Simulation summary

Formula & Space group & Theory & Result & experiment \\
\hline
EuRhIn & Pnma & r²SCAN & magnetic polarization J 1.20 T; P(E_F) 43 % & net moment = 2.23 μB/atom (give or take 0.1, in a field of 5.5 T, at 4 K, from the magnetisation) \\
CaLa2Mn3O9 & P-3c1 & r2SCAN+U & magnetic polarization J 0.74 T; P(E_F) 100 % & - \\
VFeAs2 & Pmn21 & r²SCAN & magnetic polarization J 0.60 T; P(E_F) -53 % & - \\
Fe2Ni3Pt3 & Pmmm & r²SCAN & magnetic polarization J 1.17 T; P(E_F) -59 % & - \\
Y12Ni6Bi & Im-3 & r²SCAN & magnetic polarization J 0.034 T; P(E_F) -20 % & - \\
MnIr2Ga4 & R-3m & r²SCAN & magnetic polarization J 0.38 T; P(E_F) -28 % & - \\
Hf2MnFe & P4/mmm & r²SCAN & magnetic polarization J 0.57 T; P(E_F) -45 % & - \\
NaRuO2 & C2/m & r²SCAN & magnetic polarization J 0.27 T; P(E_F) -100 % & - \\
CrTa2S6 & C2/m & r2SCAN+rVV10 & magnetic polarization J 0.17 T; P(E_F) -48 % & - \\
Ba3Fe2O7 & I4/mmm & r2SCAN+U & magnetic polarization J 0.56 T; P(E_F) 100 % & - \\
BaSc(AsO4)2 & C2/m & r²SCAN & magnetic polarization J 0.061 T & - \\
Co2NpCl8 & C2/c & r2SCAN+U+rVV10 & magnetic polarization J 0.14 T & - \\
ZrCoGe & P4/nmm & r²SCAN & magnetic polarization J 0.22 T; P(E_F) 22 % & - \\
Ca6Ga2NF & Fm-3m & r²SCAN & magnetic polarization J 0.032 T; P(E_F) 12 % & - \\
Li3GdI2Br4 & C2 & r2SCAN+rVV10 & magnetic polarization J 0.29 T & - \\
Y5Zn2Te2 & Cmcm & r2SCAN+rVV10 & magnetic polarization J 0.037 T; P(E_F) -2 % & - \\